[r2SCAN] HfCuGa2 intermetallic in Cmcm, #63: quadrupole coupling size (Cu) = 14.9 MHz, highest NQR line (Cu) = 7.43 MHz, field gradient Vzz (Ga) = 5.44 ×10²¹ V/m², field gradient's asymmetry (Ga) = 0.18, quadrupole coupling size (Ga) = 22.5 MHz, highest NQR line (Ga) = 11.3 MHz
[r2SCAN] Ni5O4(AsO4)2 (110) surface in C2/m, #12, terminated by O over O: tensile surface stress averaged over directions = 1.8 N/m
[rVV10] titanium tantalum tin selenide (TiTaSnSe6) in P3m1, #156: lowest optical phonon at the zone centre (negative if imaginary) = 19.24 cm⁻¹
[r2SCAN] MgCo6AsP3 in P-6m2, #187: nearest neighbours (Co–P) = 2.17 Å, nearest neighbours (Co–As) = 2.33 Å, nearest neighbours (Mg–P) = 2.71 Å
[HSE06] CaIn2S4 in Cccm, In on S's site, site 8l at 0.21 0.93 0 (remark: further charges may be stable): transition level above valence band (-1/-3) = 3.00 eV, transition level below conduction band (-1/-3) = 0.11 eV
[r2SCAN] CaMg2Ga10 intermetallic in Fmmm, #69: states at the Fermi level = 0.37 per eV per atom
[r2SCAN] RbLiLa2O4 in Cmcm: energy above hull = 4 meV/atom, cohesive energy = 5.63 eV/atom, density = 5.22 g/cm³
[r2SCAN] BaSr3SbAsO in I4mm: density = 4.76 g/cm³, energy above competing phases = -2 meV/atom, cohesive energy = 4.10 eV/atom
[r²SCAN+rVV10] C4H11N2O6P in P21: volume = 9.1 Å³ per atom [measured: volume = 9.59 Å³/atom (295 K, diffraction)]
[r2SCAN] BaZn3(BO3)2F2 in P-3, #147, temp. 600 K: frequency below which heat is carried (50%) = 56 cm-1, frequency below which heat is carried (90%) = 259 cm-1
[r²SCAN+rVV10] tetragonal ThOTe(001) covered by TiSi2(010) (Fddd) (remark: this method failed a lab check: work of separation): work of separation = 0.53 J/m²
[PET-OMAD-S (machine-learned potential)] yttrium nickel silicide (YNi2Si2) in I4/mmm, #139, biaxial ε∥ = +2%, (110) plane: volume = 14.9 Å³ per atom [measured: unstrained YNi2Si2 (I4/mmm): volume = 14.97 Å³/atom (diffraction)]
[r2SCAN] Sc2MgZrC in P4/mmm: plasma frequency = 2.12 eV, rms Fermi velocity = 2.32 ×10⁵ m/s, resistivity times mean free path = 27.3 ×10⁻¹⁶ Ω m², lowest plasma frequency = 2.05 eV, highest plasma frequency = 2.26 eV, resistivity times mean free path along best axis = 24.6 ×10⁻¹⁶ Ω m²
[r²SCAN+U+rVV10] potassium silver iron iodide (KAgFe2I8) in P-3, #147: net moment = 0.00 μB per atom
[r²SCAN+rVV10 with HSE06 band edges] Ba2TiS4 in Pnma, Al on Ti's site, in the growth that favours it most (remark: further charges may be stable): formation energy with Fermi level at valence band top (charge +1) = -0.10 eV, formation energy with Fermi level at valence band top (charge -1) = 1.50 eV
[r²SCAN+rVV10] aluminum selenide (AlSe) in P63/mmc, #194, temp. 600 K: median speed (heat carriers along the best direction) = 2.1 km/s, median lifetime (heat carriers along the best direction) = 17 ps